- FeC6O4Cl2·3H2O (C2/c): r2SCAN+U+rVV10 and HSE06 static dielectric constant 7.3
- SrMgNiF6 (P-31c): r2SCAN+U and HSE06 static dielectric constant 5.9
- SbB2O4F (P32): r²SCAN static dielectric constant 14.9
- CuMgO2 (Cmme): r2SCAN and HSE06 static dielectric constant 11.5
- KNa2CdH5 (Immm): r²SCAN static dielectric constant 14.7
- SrLa2SnO6 (R-3): GGA-PBEsol static dielectric constant 19.1
- Cu2HgSiS4 (I-42m): r²SCAN static dielectric constant 13.0
- Ge3As4 (P-43m): r²SCAN static dielectric constant 17.9
- Zn2Sn2AsP3 (C2): r2SCANh static dielectric constant 12.4
- powellite (CaMoO4): HSEsol static dielectric constant 10.9; vs observed: static permittivity 10.8 (ceramic, microwave frequency)
- Y2S2Te (P-3m1): GGA-PBEsol static dielectric constant 16.9
- Rb3Co(NO3)Cl4 (Pnma): r2SCAN+U and HSE06 static dielectric constant 5.3
- SnGe2F6 (C2/c): r2SCAN and r2SCAN+rVV10 static dielectric constant 17.0
- KAsF6 (R-3): r²SCAN static dielectric constant 5.2
- kröhnkite-type Na2Fe(SO4)2·2H2O: r2SCAN+U and HSE06 static dielectric constant 7.2
- LiCd2AlSe4 (I-4), at 2 GPa: GGA-PBEsol static dielectric constant 9.0
- BeCaSnSiP4 (I-4): r²SCAN static dielectric constant 12.4
- Tl3TaS4 (I-43m): r2SCAN and r2SCAN+rVV10 static dielectric constant 16.9
- BaZnF4 (Pnma): r²SCAN static dielectric constant 11.1
- BeSiAsP (Cc): r²SCAN static dielectric constant 10.3
- TbFeO3 (Pnma): r2SCAN+rVV10, with HSE06's ε∞ static dielectric constant 26.9; vs observed: static permittivity 20.5 (orthorhombic perovskite, single crystal, along a, 300 K, infrared reflectivity fit)
- montebrasite (LiAl(PO4)(OH)): B3LYP static dielectric constant 7.2
- Al2SnS (I-42d): r²SCAN static dielectric constant 14.5
- Ag2CuAsO4 (P1): r²SCAN static dielectric constant 11.5